ordered Cd₀.₇₅Hg₀.₂₅S (R3m) by HSE06 => calculated energy band gap 1.47 eV
3C-SiC, Sr_Si by r2SCAN with HSE06 band edges => number of unpaired electrons per defect of charge +2 4, number of unpaired electrons per defect of charge +1 3, number of unpaired electrons per defect of charge 0 2, number of unpaired electrons per defect of charge -1 1
Ba2GeAs2 (P21/c), (010) surface, ending in Ba over Ba and 2 As, from the bulk band edges by HSE06 => CBM depth below vacuum 1.86 eV
RbSr2Cr2F11 (I4/mmm) by r2SCAN+U => ΔE_hull 4 meV per atom, ρ 3.88 g/cm3
orthorhombic YF₃, holes by r2SCAN + spin-orbit coupling (remark: The holes are so heavy that they may hop rather than move in bands, which the calculation assumes) => thermoelectric power (TEP) at 300 K with doping of 1e+18 per cubic centimetre 830 μV K⁻¹, thermoelectric power (TEP) at 300 K with doping of 1e+19 per cubic centimetre 632 μV K⁻¹, thermoelectric power (TEP) at 300 K with doping of 1e+20 per cubic centimetre 433 μV K⁻¹, thermoelectric power (TEP) at 300 K with doping of 1e+21 per cubic centimetre 236 μV K⁻¹
Rh₃RuZr₄ (P4/mmm) by r²SCAN => bare plasma frequency ω_pl 5.63 eV, v_F,rms 5.11 ×10⁵ m/s, product of resistivity and mean free path 8.33 ×10⁻¹⁶ Ω m², smallest principal plasma frequency 5.57 eV, max. plasma freq. 5.73 eV, ρλ product along the best axis 8.29 ×10⁻¹⁶ Ω m²
K2ZrSi3O9 (P63/m), Al on Si's site by r2SCAN with HSE06 band edges (remark: further charges may be stable) => (-1/0) charge transition level above the VBM 1.89 eV, (-1/0) charge transition level below the CBM 4.79 eV
Al₃Cu₄Ag (Pmma), Al_Ag×, supercell of 32 atoms by GGA-PBEsol => density of states within about 0.4 eV of the Fermi energy 0.233 states/eV per atom
In₂ZnSe₂S₂ (F-43m) by r²SCAN => formation energy -0.76 eV/atom
NiLaO₃ (Imma), -4.5% biaxial strain parallel to (001) by r²SCAN => average volume per atom 10.6 Å³ per atom [experiment: unstrained NiLaO3 (R-3c): volume 11.30 Å³/atom (diffraction)]
Cu₂V₆Ti₃Ta (R3m) by GGA-PBEsol => formation energy -0.01 eV/atom
FeB-type LaSi (Pnma) by GGA-PBE => unit cell dimension a 8.460 Å, b-axis length 4.008 Å, lattice parameter c 6.059 Å [experiment: a = 8.38, b = 3.99, c = 6.02 Å (diffraction, on the paper's own axes)]
Cs₄HBr₂Cl (P2/m) by r²SCAN => r2SCAN gap without SOC 3.69 eV
Sn₃AgSr₂ (Cm) by r²SCAN => average volume per atom 29.0 Å³ per atom
ordered CuS₀.₅Te₀.₅ (R3m) by BEEF-vdW => calculated energy band gap 0.00 eV
Ta3MnFe8 (R3m) by r²SCAN => bulk modulus B_0 188 GPa